When AsNa$_9$Te$_3$ (space group No. 221) is calculated with PBEsol, the volume is 29 Å³ per atom.
When Ta3Ti3Ge2 (space group R32) (1 + 1 superlattice) is calculated with r²SCAN, the volume is 16 Å³ per atom.
We ran r²SCAN on intermetallic SrZn$_2$GaSn (space group No. 107) and found that its volume is 22 Å³ per atom.
In experiments on LuTaO4 (P2/c), the volume is 11.92 Å³/atom (diffraction). We ran PET-MAD-S 1.6 (machine-learned potential) on M-type LuTaO4 (space group C2/c) and found that its volume is 12 Å³ per atom.
We ran rVV10 on CH8N4O4S (space group P-1) (at 0.5 GPa) and found that its volume is 9 Å³ per atom.
We ran r2SCAN+rVV10 on Hf$_2$NbSe$_6$TaTe$_2$ (space group No. 156) and found that its volume is 25 Å³ per atom.
We ran r2SCAN+rVV10 on calcium titanium oxide (Ca$_4$Ti$_4$O$_{11}$) (space group No. 1) and found that its volume is 12 Å³ per atom.
We ran r2SCAN+rVV10 on F$_6$GeHg$_3$S$_2$ (space group No. 164) and found that its volume is 18 Å³ per atom.
Experiment gives C14H14NiO16 (P-1) a volume of 9.54 Å³/atom (150 K, diffraction). We ran rVV10 on C$_{14}$H$_{14}$NiO$_{16}$ (space group No. 2) and found that its volume is 9 Å³ per atom.
We ran r²SCAN on Li$_2$S$_3$SeTa$_2$ (space group No. 156) and found that its volume is 16 Å³ per atom.
We ran r²SCAN on ScZrRh2 (space group Fm-3m) and found that its volume is 17 Å³ per atom.
When Ac(CN2)Cl (space group P21/m) is calculated with HSE06, the volume is 17 Å³ per atom.
We ran HISS on AlB$_4$PSb$_4$ (space group No. 160) and found that its volume is 18 Å³ per atom.
We ran PBEsol on intermetallic RuGa$_2$ (space group No. 70) and found that its volume is 14 Å³ per atom.
When Zr2TiGeO8 (space group Pmmm) is calculated with PBEsol, the volume is 11 Å³ per atom.
We ran r²SCAN on intermetallic La$_2$AgZn$_2$ (space group No. 127) and found that its volume is 24 Å³ per atom.
Measurements on unstrained Zn2In2S5 (R3m) find a volume of 22.00 Å³/atom (diffraction). We ran rev-vdW-DF2 on Zn2In2S5 (space group R3m) (-0.75% biaxial strain in the (11-20) plane) and found that its volume is 22 Å³ per atom.
We ran r2SCANh on barium osmium fluoride (BaOsF$_6$) (space group No. 166) and found that its volume is 15 Å³ per atom.
We ran r2SCAN+U on strontium cobalt tungsten oxide (SrCoWO$_6$) (space group No. 5) and found that its volume is 13 Å³ per atom.
We ran mBEEF on cesium magnesium phosphide (CsMgP) (space group No. 129) and found that its volume is 30 Å³ per atom.
When barium titanium tungsten oxide (BaTiWO$_6$) (space group No. 149) is calculated with CHGNet 0.3.0+D3(BJ) (machine-learned potential), the volume is 15 Å³ per atom.
We ran r²SCAN on intermetallic Zr$_6$IrSn (space group No. 200) and found that its volume is 21 Å³ per atom.
When lithium nickel oxide (LiNi$_3$O$_4$) (space group No. 221) is calculated with r2SCAN+U, the volume is 9 Å³ per atom.
We ran r2SCAN+U on Na2SrWF8 (space group Pmmm) and found that its volume is 13 Å³ per atom.
We ran r²SCAN on cesium lead fluoride (Cs$_2$PbF$_6$) (space group No. 164) and found that its volume is 20 Å³ per atom.
When a random alloy of V1.75Nb0.25O5 (space group C2/c) is calculated with r²SCAN, the volume is 10 Å³ per atom.
In experiments on unstrained IrTi3 (Pm-3n), the volume is 15.71 Å³/atom (diffraction). When A15 IrTi$_3$ (ε_[001] = -1%, uniaxial) is calculated with MACE-MPA-0 (machine-learned potential), the volume is 15 Å³ per atom.
When intermetallic CaCoSn (space group No. 129) is calculated with r2SCAN+rVV10, the volume is 23 Å³ per atom.
We ran r2SCAN+U on Bi$_2$CeClO$_4$ (space group No. 123) and found that its volume is 17 Å³ per atom.
When intermetallic Mn$_2$ZnAu$_3$ (space group No. 65) is calculated with PBEsol, the volume is 15 Å³ per atom.
In experiments on Zn2GeO4 (R-3), the volume is 13.41 Å³/atom (diffraction). We ran PBEsol on Zn2GeO4 (space group Imma) and found that its volume is 11 Å³ per atom.
We ran r2SCAN+rVV10 on F$_6$Hg$_3$Se$_2$Sn (space group No. 164) and found that its volume is 20 Å³ per atom.